Experimentally, unstrained SnSe2 (P-3m1) has a volume of 25.73 Å³/atom (diffraction). With DFT-LDA, we obtain for CdI2-type tin(IV) selenide (under uniaxial strain of +3% in the [11-20] direction) a mean atomic volume of 24.8 Å³/atom.